Computed values

1. BaIr in Cmcm: PBEsol (remark: doubtful) mean Fermi velocity ⟨v$_{F}$⟩ 3.914 10⁵ m/s
2. ordered Ba$_{0.5}$Ca$_{0.5}$ in P$\bar{3}$m1: HSE03+SOC (remark: doubtful) mean Fermi velocity ⟨v$_{F}$⟩ 2.685 10⁵ m/s
3. B19 TiAu in Pmma, +1.5% biaxial strain in the (001) plane: PBEsol mean Fermi velocity ⟨v$_{F}$⟩ 3.065 10⁵ m/s, spin polarization around the Fermi energy 11.37 %, largest single-site spin moment (m$_{max}$) 0.485 μ_B, strain energy E$_{s}$ 5.511 meV per atom, half-trace of the in-plane stress tensor (compression negative) 3.297 GPa; vs measured: unstrained TiAu (orthorhombic Pmma): ordered moment 0.15 μB (for Ti, neutron diffraction)
4. HfLaPd$_{2}$ in P4/mmm: HSE06 (remark: doubtful) mean Fermi velocity ⟨v$_{F}$⟩ 5.214 10⁵ m/s
5. VRh2Pt in P4/mmm: r2SCAN mean Fermi velocity ⟨v$_{F}$⟩ 3.345 10⁵ m/s, direction-averaged Drude plasma frequency 5.021 eV, in-plane Drude plasma frequency 5.097 eV, c-axis Drude plasma frequency 4.867 eV, ρ × λ (directional average) 8.601 10⁻¹⁶ Ω m², ρλ perpendicular to the c-axis 8.430 10⁻¹⁶ Ω m²
6. InBi (indium bismuthide) in P4/mmm, under 4 GPa pressure: BLYP (remark: doubtful) mean Fermi velocity ⟨v$_{F}$⟩ 8.676 10⁵ m/s
7. AuGa$_{2}$In in P4/mmm: r2SCAN (remark: doubtful) mean Fermi velocity ⟨v$_{F}$⟩ 9.967 10⁵ m/s
8. α-tantalum hemicarbide, +3.6% [11$\bar{2}$0]/[1$\bar{1}$00] shear strain: PBEsol (remark: doubtful) mean Fermi velocity ⟨v$_{F}$⟩ 3.994 10⁵ m/s
9. NiAs-type scandium monotelluride in P6$_{3}$/mmc: HSE06 (remark: doubtful) mean Fermi velocity ⟨v$_{F}$⟩ 5.125 10⁵ m/s
10. NbZn in P21/m, on the lattice of MoZn: r2SCAN (remark: doubtful) mean Fermi velocity ⟨v$_{F}$⟩ 3.723 10⁵ m/s
11. PdV in Pm$\bar{3}$m: r²SCAN+rVV10 (remark: doubtful) mean Fermi velocity ⟨v$_{F}$⟩ 3.515 10⁵ m/s, spin polarization around the Fermi energy 43.39 %
12. AgSb$_{2}$Sn in Cmmm: HISS mean Fermi velocity ⟨v$_{F}$⟩ 9.380 10⁵ m/s
13. AgGa$_{2}$Zr in P4/mmm: r²SCAN+SOC (remark: doubtful) mean Fermi velocity ⟨v$_{F}$⟩ 6.793 10⁵ m/s
14. Hf2GaC in R3m: r²SCAN+SOC mean Fermi velocity ⟨v$_{F}$⟩ 6.382 10⁵ m/s